DFT results

Within r2SCAN+SOC, orthorhombic RuSbP (space group No. 31) (remark: The undoped crystal's own electrons and holes change the coefficient by 10 μV/K or more up to 10¹⁸ per cm³ at 300 K, up to 10²⁰ at 600 K and up to 10²⁰ at 900 K, and the second set's often at heavier doping and lower temperature too. Those values hang on the gap, and on giving electrons and holes the same relaxation time. r2SCAN usually makes a gap too narrow. HSE06 gives these bands a gap of 0.61 eV) is found to have a S (undoped, 300 K) of -11 uV/K, a S (undoped, 600 K) of -8 uV/K and a S (undoped, 900 K) of -1 uV/K.
Within r2SCAN+rVV10, trigonal Ag2SrTeSe (space group No. 156) is found to have an effective mass of electrons of 0.16 m₀.
Within r2SCAN+rVV10, Os (0001)/ZrO2 (101) (tetragonal zirconia type) is found to have an interface spacing of 2.07 Å.
Within r2SCAN, orthorhombic AuNa3H4 (space group No. 31) is found to have an Au 5d electron count per atom (filled states) of 9.7, a VBM-referenced center of mass of the occupied Au 5d partial DOS of -3.89 eV, a H 1s electron count per atom (filled states) of 1.5 and a VBM-referenced center of mass of the occupied H 1s partial DOS of -3.46 eV.
Within HSE06, rhombohedral PbNa8O6 (space group No. 148) is found to have a calculated band-gap energy of 2.72 eV.
Within r2SCAN+rVV10, beta-PbO is found to have an average Pb Bader charge of 1.24 e and an average O Bader charge of -1.24 e.
Within PBEsol, rhombohedral NbYP2 (space group No. 166) is found to have a bulk modulus of 133 GPa.
Within PBEsol, monoclinic Pt5Rh (space group No. 12) is found to have a lowest zone-center optical phonon frequency (negative if imaginary) of 87.86 cm⁻¹.
triclinic C16H12Br2CuN8 (space group No. 2) was studied in HSE06, where its calculated direct gap E_g^dir equals 2.99 eV.
Within r2SCAN, Ti7VN8 (space group Fm-3m) is found to have a N_3d(E_F) of Ti in states/(eV·Ti atom) of 0.62, a N_3d(E_F) of V in states/(eV·V atom) of 0.54 and a N_2p(E_F) of N in states/(eV·N atom) of 0.099.
hexagonal LuHI2 (space group No. 194) was studied in r2SCAN+rVV10, where its V/N equals 25.3 Å3/atom.
Within r2SCAN, tetragonal Zn5Pt4 (space group No. 139) is found to have a bulk modulus of 157 GPa.
Within r2SCAN, monoclinic VMn2Tl2Se4 (space group No. 12) is found to have a V/N of 24.4 Å3/atom.
Within SevenNet-l3i5 (machine-learned potential), Hf2Ta3MoC6 (space group P-3m1) is found to have a formation energy from the elements of -0.67 eV per atom.
orthorhombic MgGeN2 (space group No. 26) was studied in HSE06, where its calculated band-gap energy equals 3.42 eV. In the lab, MgGeN2 (Pna21) shows a band gap of 4.28 eV (film, optical transmittance).
cubic AcS (space group No. 225) was studied in r2SCAN, where its calculated density equals 7.59 g/cm^3, its E_hull (compound itself excluded from the hull) equals -96 meV/atom, its cohesive energy per atom equals 5.54 eV per atom and its Fermi-level density of states equals 0.53 per eV per atom.
Within r2SCAN+SOC, mobile electrons in monoclinic BiS2 (space group No. 12) (remark: The undoped crystal's own electrons and holes change the coefficient by 10 μV/K or more up to 10¹⁸ per cm³ at 900 K, and the second set's often at heavier doping and lower temperature too. Those values hang on the gap, and on giving electrons and holes the same relaxation time. r2SCAN usually makes a gap too narrow. HSE06 gives these bands a gap of 1.23 eV) is found to have a maximum power factor per unit relaxation time (PF/τ) at room temperature of 8.3 ×10¹⁰ W/(m K² s), a maximum power factor per unit relaxation time (PF/τ) at 600 K of 21 ×10¹⁰ W/(m K² s) and a maximum power factor per unit relaxation time (PF/τ) at 900 K of 31 ×10¹⁰ W/(m K² s).
Within r2SCAN, the 119Sn Mössbauer parameters of tetragonal MoSnO4 (space group No. 109) is found to have a Sn isomer shift δ (vs. CaSnO3 or SnO2) of 0.20 mm/s, a tin quadrupole splitting Δ of -0.63 mm/s, an EFG tensor eigenvalue V_zz for Sn of 7.54 ×10²¹ V/m² and a Sn quadrupolar asymmetry parameter η_Q of 0.19.
HgMnO3 (space group P-1) was studied in r2SCAN+U, where its unsigned on-site spin magnetic moment (Mn, w/ SOC) equals 2.61 μB.
Within r2SCAN, BaCu2Ge2 (space group P4/nmm) is found to have a formation energy from the elements of -0.30 eV per atom.
hexagonal SnMn3 was studied in HSE12, where its average DOS within approximately ±0.2 eV of the Fermi level equals 0.415 states/eV per atom, its degree of spin polarisation around E_F equals -57.08 % and its maximum local spin moment equals 4.244 μB. Experimentally, SnMn3 (P63/mmc) has an ordered moment of 3 μB (hexagonal, AB-stacked breathing kagome, for Mn, neutron diffraction).
L10 PtFe was studied in revTPSS, where its calculated band-gap energy equals 0.00 eV.
Mg3CuAu12 (space group P4/mmm) was studied in r2SCAN, where its CIELAB lightness L* equals 82, its CIELAB a* (+ red, − green) equals 12, its b* value equals 10 and its chroma C* equals 15.
Within r2SCAN, trigonal RuPtSrO6 (space group No. 149) is found to have a N(E_F) of 0.46 per eV per atom.
monoclinic WTa3Se8 (space group No. 8) was studied in r2SCAN+D3(BJ), where its V/N equals 21.6 Å3/atom.
Within r2SCAN, trigonal InCu2GdO4 (space group No. 164) is found to have a ΔE to next VB (same spin) of 0.00 eV.
orthorhombic PtLa5Te2 (space group No. 55) was studied in r2SCAN+rVV10, where its E_above_hull equals 47 meV/atom, its cohesive energy per atom equals 5.25 eV per atom, its calculated density equals 7.62 g/cm^3 and its heat of formation with spin-orbit effects included equals -1.208 eV per atom.
Within r2SCAN, C on O's site next to a vacancy of O in monoclinic HfO2 (space group P21/c) is found to have an association energy (energy released on pairing) for C(O)^•• + v(O)^•• → (C(O)-v(O))^•••• of 0.16 eV, an association energy (energy released on pairing) for C(O)′′ + v(O)^•• → (C(O)-v(O))^× of 1.97 eV, an association energy (energy released on pairing) for C(O)′′ + v(O)^• → (C(O)-v(O))′ of 1.09 eV and an association energy (energy released on pairing) for C(O)′′ + v(O)^× → (C(O)-v(O))′′ of 0.30 eV.
Within r2SCAN+SOC, mobile electrons in orthorhombic Ba2Ge5N8 (space group No. 31) is found to have a maximum power factor per unit relaxation time (PF/τ) at room temperature of 2.2 ×10¹⁰ W/(m K² s), a maximum power factor per unit relaxation time (PF/τ) at 600 K of 6.0 ×10¹⁰ W/(m K² s) and a maximum power factor per unit relaxation time (PF/τ) at 900 K of 11 ×10¹⁰ W/(m K² s).
I-42d AgAlS2(110) on P42/mmc PtS(112) was studied in r2SCAN+rVV10 with HSE06 band edges, where its valence-band edge of AgAlS2 above that of PtS equals -0.79 eV and its conduction-band edge of AgAlS2 above that of PtS equals 0.84 eV.
Na2CoGeO4 (space group Pc) was studied in HSE06, where its largest sphere-integrated Co moment magnitude equals 2.51 μB. When Na2CoGeO4 (phase not stated) is measured, the ordered moment is 3 μB (for Co, 1.2 K).
The (001) surface of YPdPtSi2 (space group P4/nmm) (ending in Y over Si) was studied in r2SCAN, where its workfunction equals 2.65 eV.